Calculated properties

When HfTa4Ti3Si4 (space group Amm2) is calculated with r2SCAN meta-GGA, the atomic volume is 16 Å^3/atom.
We ran r2SCAN meta-GGA on KNa2LiH4 (space group Cmcm) and found that its atomic volume is 15 Å^3/atom.
In experiments on HoRu3B2 (P6/mmm), the volume is 13.01 Å³/atom (diffraction). We ran r2SCAN meta-GGA on HoRu3B2 (space group P6/mmm) and found that its atomic volume is 13 Å^3/atom.
When WAs (space group Cmcm) is calculated with HSE06 hybrid DFT, the atomic volume is 16 Å^3/atom.
We ran r2SCAN meta-GGA on HgP2 (space group P4_32_12) and found that its atomic volume is 23 Å^3/atom.
When La5Sn3 (space group P6_3/mcm) is calculated with r2SCAN meta-GGA, the atomic volume is 35 Å^3/atom.
We ran HSE06+D3 on ilmenite-type TiSnO3 and found that its atomic volume is 15 Å^3/atom.
When Mg2TaN3 (space group Cmc2_1) is calculated with r2SCAN meta-GGA, the atomic volume is 13 Å^3/atom.
We ran r2SCAN meta-GGA on PrNd2Pm3N6 (space group C2/m) and found that its atomic volume is 17 Å^3/atom.
When Ni5RuPt6 (space group Immm) is calculated with r2SCAN meta-GGA, the atomic volume is 13 Å^3/atom.
When VPtSi (space group Pnma) is calculated with r2SCAN meta-GGA, the atomic volume is 14 Å^3/atom.
When C10H8N2O4S (space group P-1) is calculated with r²SCAN+rVV10, the atomic volume is 10 Å^3/atom.
When TlOsO3 (space group P-31c) is calculated with r2SCAN meta-GGA, the atomic volume is 17 Å^3/atom.
When Os3As2 (space group P-3m1) is calculated with r2SCAN meta-GGA, the atomic volume is 15 Å^3/atom.
We ran r2SCAN meta-GGA on Ru3Ge2 (space group P2/m) and found that its atomic volume is 14 Å^3/atom.
Experimentally, Ti3Cu (P4/mmm) has a volume of 15.53 Å³/atom (diffraction). We ran PET-MAD-S 1.6 (machine-learned potential) on Ti3Cu (space group I4/mmm) and found that its atomic volume is 16 Å^3/atom.